Computed values

La6SbPO6 [Cm]; GW (G₀W₀@r2SCAN); theoretical band gap 1.82 eV
Fe2Mo2O7(SeO3)2·H2O [C2/c]; r2SCAN+U; hole mass (at 3° from a) 22 m_e; hole mass (across that direction) 12 m_e
C8H7CoN3O2S2(010) slab [P-1], terminated by H (out of HN), with H, S, half a layer of C, H (out of CH2), CHO (out of C3HO), 2 C (out of C3HO), N, CH (out of CH2), half a layer of C, H, N (out of HN) and CS beneath, from the bulk band edges; hybrid DFT (HSE06); surface ionization energy 6.65 eV
La2CuGaSe5 [Cmc21], Ga on Cu's site; r2SCAN+rVV10 with HSE06 band edges (remark: further charges may be stable); transition level above valence band (+2/+1) 0.96 eV; transition level below conduction band (+2/+1) 0.44 eV; transition level above valence band (+1/0) 1.18 eV; transition level below conduction band (+1/0) 0.22 eV
Zn2VO(PO4)2 [I4cm], (310) surface, ending in O over O, O and ZnOP; r2SCAN+U; moment within spheres of topmost atoms (V) 0.68 μB
K2NiF4-type Ca2SiO4; TM; volume 10.7 Å³/atom [expt.: Ca2SiO4 (P21/c): volume = 12.33 Å³/atom (diffraction)]
Se2S [C2]; r2SCAN with spin–orbit coupling; undoped Seebeck coefficient with scattering by density of states (900 K) -237 μV/K
W0.77Zr0.13B0.1 metallic glass; DFT (r2SCAN) (remark: a learned potential made the glass; this method failed its lab check); total thermal conductivity at 300 K 5.25 W/(m K); electronic thermal conductivity at 300 K 4.71 W/(m K); vibrational thermal conductivity at 300 K 0.54 W/(m K)
double perovskite Ba2YSbO6, holes; HSE06 with spin–orbit coupling; Seebeck coefficient at 600 K (doping 1e+18 per cm³) 812 μV/K; Seebeck coefficient at 600 K (doping 1e+19 per cm³) 613 μV/K; Seebeck coefficient at 600 K (doping 1e+20 per cm³) 415 μV/K; Seebeck coefficient at 600 K (doping 1e+21 per cm³) 218 μV/K
intermetallic Cu2AgSn2 [P-3m1]; PET-OMAD-S (machine-learned potential); lowest optical phonon at the zone centre (negative if imaginary) 62.09 cm⁻¹
americium vanadium oxide Am6VO12 [R-3]; DFT (r2SCAN); states at the Fermi level per eV per atom of its element (Am 6d) 0.041; states at the Fermi level per eV per atom of its element (Am 5f) 1.11; states at the Fermi level per eV per atom of its element (V 3d) 0.73; states at the Fermi level per eV per atom of its element (O 2p) 0.12
yttrium ruthenium indium boride Y2Ru5InB2 [P4/mbm]; DFT (r2SCAN); resistivity times mean free path along worst axis 21.3 ×10⁻¹⁶ Ω m²
intermetallic ZrPd2Al5 [I4/mmm]; DFT (r2SCAN); elastic constant (C11) 232 GPa; elastic constant (C12) 63.2 GPa; elastic constant (C13) 87.4 GPa; elastic constant (C33) 229 GPa; elastic constant (C44) 91.9 GPa; elastic constant (C66) 84.7 GPa
lithium palladium chloride LiPdCl4 [P21/c]; r2SCAN+rVV10 shifted to the HSE06 gap; theoretical onset above band gap 0.05 eV; onset of direct absorption at 10 per μm 2.09 eV; efficiency of an ideal solar cell 0.5 μm thick by direct absorption 21.5 %
Cu2InTeS2 [Cc]; DFT (r2SCAN); states at Fermi level with spin-orbit coupling 0.49 per eV per atom
NaHgNpCl6 [P312]; r2SCAN+rVV10 shifted to the HSE06 gap; theoretical onset above band gap 0.34 eV; onset of direct absorption at 10 per μm 1.07 eV; direct absorption at 589 nm 0.00 per μm; efficiency of an ideal solar cell 0.5 μm thick by direct absorption 9.8 %